{"formula": "Sc2MnNiAu8", "sg": "I4/mmm", "xc": "GGA-PBEsol", "lowest q = 0 optical phonon frequency ν_opt (minus sign if imaginary) [cm-1]": 32.36}
{"formula": "Y3GaO6", "sg": "Cmc2_1", "xc": "G₀W₀@r²SCAN", "bandgap calculated with G0W0 [eV]": 6.06, "measured": "band gap 5.49 eV (powder, UV-visible absorption)"}
{"formula": "BiCuOSe", "sg": "P4/nmm", "xc": "GGA-PBE", "calculated lowest direct bandgap [eV]": 0.29}
{"formula": "Sr2La4Bi3O2", "sg": "I4/mmm", "xc": "r²SCAN+rVV10", "mean Bader basin volume V_Bader of Sr [Å³]": 21.6, "mean Bader basin volume V_Bader of La [Å³]": 24.1, "mean Bader basin volume V_Bader of Bi [Å³]": 52.1, "mean Bader basin volume V_Bader of O [Å³]": 15.4}
{"formula": "MgTi2O4", "sg": "P1", "xc": "r²SCAN+U", "effective mass of electrons [m₀]": 3.20}
{"formula": "K2Ni(CO3)2", "sg": "R-3m", "xc": "HSE06 hybrid DFT", "calculated band gap [eV]": 4.61}
{"formula": "Hf3Mo2Ga3", "sg": "P63/mcm", "xc": "r2SCAN meta-GGA", "average volume per atom [Å^3/atom]": 17.5}
{"formula": "cubic RbBr(100)/cubic GaP(100) stack", "xc": "r²SCAN+rVV10 with HSE06 band edges", "Ev(RbBr) - Ev(GaP) [eV]": -2.39, "Ec(RbBr) - Ec(GaP) [eV]": 0.758}
{"formula": "Ti2Ni3Zn2", "sg": "R-3m", "xc": "r2SCAN meta-GGA", "nearest-neighbour bond length d(Ni–Zn) [Å]": 2.40, "nearest-neighbour bond length d(Ti–Ni) [Å]": 2.41}
{"formula": "KTl2YBr6", "sg": "R3", "xc": "r²SCAN+rVV10 shifted to the HSE06 gap", "real part of the refractive index at 589 nm with the electric field perpendicular to c": 1.96, "RI at 589 nm (along c)": 1.92}
{"formula": "AgIn2PSe2", "sg": "I-4m2", "case": "-1% (001) biaxial strain", "xc": "HSE06 hybrid DFT", "calculated band gap [eV]": 0.88}
{"formula": "Fe6CoNi", "sg": "P-6m2", "xc": "MACE-MPA-0 (machine-learned potential)", "remark": "without LO-TO splitting", "highest optical phonon frequency at Γ [cm-1]": 214}
{"formula": "PdTe2", "sg": "Pnma", "xc": "r²SCAN+rVV10", "Pd 4d orbital occupancy per atom": 9.1, "normalized first moment of the occupied Pd 4d projected density of states about EF [eV]": -3.75, "Te 5s orbital occupancy per atom": 1.9, "normalized first moment of the occupied Te 5s projected density of states about EF [eV]": -11.77, "Te 5p orbital occupancy per atom": 4.1, "normalized first moment of the occupied Te 5p projected density of states about EF [eV]": -3.58}
{"formula": "rutile GeO2", "sg": "P42/mnm", "case": "(110) surface, ending in O over Ge2O2, from the bulk band edges", "xc": "HSE06 hybrid DFT", "surface electron affinity [eV]": 5.65}
{"formula": "HfS2", "sg": "R-3m", "xc": "HSE06 + SOC", "thermoelectric power of the undoped crystal parallel to the a axis at 900 K [μV K⁻¹]": -571, "undoped c-axis Seebeck coefficient at 900 K [μV K⁻¹]": 857}
{"formula": "ZnSiAsP", "sg": "I212121", "case": "Si vacancy, in the growth that favours it most", "xc": "r²SCAN with HSE06 band edges", "remark": "further charges may be stable", "formation energy (EF = Eg/2) [eV]": 2.21}
{"formula": "Fe5Pd", "sg": "Cmmm", "xc": "r2SCAN meta-GGA", "G [GPa]": 57.7, "tensile modulus [GPa]": 156, "Poisson's ratio": 0.35, "crystallographic density Dx [g/cc]": 8.52, "modulus of hydrostatic compression [GPa]": 176, "universal anisotropy factor AU": 2.0}
{"formula": "Sr2ZnTeO6", "sg": "C2/m", "xc": "r2SCAN meta-GGA", "⟨q_Bader⟩(Sr) [e]": 1.64, "⟨q_Bader⟩(Zn) [e]": 1.44, "⟨q_Bader⟩(Te) [e]": 3.41, "⟨q_Bader⟩(O) [e]": -1.35}
{"formula": "ScZnIn2", "sg": "P4/mmm", "xc": "GGA-PBEsol", "remark": "without LO-TO splitting", "highest optical phonon frequency at Γ [cm-1]": 236}
{"formula": "Zr2W3B3", "sg": "P4/mbm", "xc": "r2SCAN meta-GGA", "average volume per atom [Å^3/atom]": 13.3}
{"formula": "CaY2InO", "sg": "P4/mmm", "xc": "r2SCAN meta-GGA", "interband part of Im ε(ω) at a photon energy of 3 eV": 9.2, "interband part of Im ε(ω) at a photon energy of 5 eV": 6.0}
{"formula": "V3MnAl2", "sg": "P4mm", "xc": "r²SCAN + SOC", "magnetic polarization J (spin only) [T]": 0.06}
{"formula": "SrAgF6", "sg": "P-1", "xc": "r²SCAN and HSE06", "electronic part of the relative permittivity (εel)": 3.73, "ionic permittivity": 6.78, "refractive index": 1.93, "birefringence Δn": 0.498, "reflectivity below the band gap": 0.101, "αel [Å³ per formula unit]": 11.9}
{"formula": "La2RhSn8", "sg": "P4/mmm", "xc": "r2SCAN meta-GGA", "mean Bader basin volume V_Bader of La [Å³]": 22.6, "mean Bader basin volume V_Bader of Rh [Å³]": 20.9, "mean Bader basin volume V_Bader of Sn [Å³]": 27.2}
{"formula": "Sr2PtZn3", "sg": "R-3m", "xc": "WC", "remark": "doubtful: it includes the strain energy of another functional's geometry", "E_form [eV/atom]": -0.40}
{"formula": "Nb2Rh2GaSb", "sg": "I-42d", "case": "holes", "xc": "r²SCAN + SOC", "remark": "The undoped crystal's own electrons and holes change the coefficient by 10 μV/K or more up to 10¹⁸ per cm³ at 600 K and up to 10¹⁹ at 900 K, and the second set's often at heavier doping and lower temperature too. Those values, of which some even have their sign reversed, hang on the gap, and on giving electrons and holes the same relaxation time. HSE06 gives these bands a gap of 0.91 eV", "peak relaxation-time-normalized power factor at 300 K [×10¹⁰ W/(m K² s)]": 9.7, "peak relaxation-time-normalized power factor at 600 K [×10¹⁰ W/(m K² s)]": 27, "peak relaxation-time-normalized power factor at 900 K [×10¹⁰ W/(m K² s)]": 42}
{"formula": "Sr2Pt3", "sg": "Immm", "xc": "r2SCAN meta-GGA", "E_form [eV/atom]": -0.93}
{"formula": "La4Si2TeS", "sg": "R-3m", "xc": "r²SCAN+rVV10", "G [GPa]": 34, "tensile modulus [GPa]": 86}
{"formula": "NiIr2F9", "sg": "P321", "case": "(01-12) surface, ending in IrF3 over F", "xc": "r2SCAN meta-GGA", "mean in-plane tensile surface stress [N/m]": -1.2}
{"formula": "MgRuB4", "sg": "Pbam", "xc": "r2SCAN meta-GGA", "ħω_p (intraband, unscreened) [eV]": 3.22, "minimum unscreened ħω_p over polarizations [eV]": 2.02, "lowest plasmon frequency [eV]": 21.57, "absorptance averaged over the solar spectrum in the opaque limit [%]": 55, "fraction of daylight transmitted by a 10-nm-thick film [%]": 29, "width of the hyperbolic region [eV]": 0.00}
{"formula": "Ag2Au2Sn", "sg": "Cm", "xc": "r²SCAN-L", "density of states within about 0.4 eV of the Fermi energy [states/eV per atom]": 0.291}
{"formula": "Ni2Ge3S3", "sg": "R-3", "xc": "r2SCAN meta-GGA", "nearest-neighbour bond length d(Ni–S) [Å]": 2.31, "nearest-neighbour bond length d(Ni–Ge) [Å]": 2.37}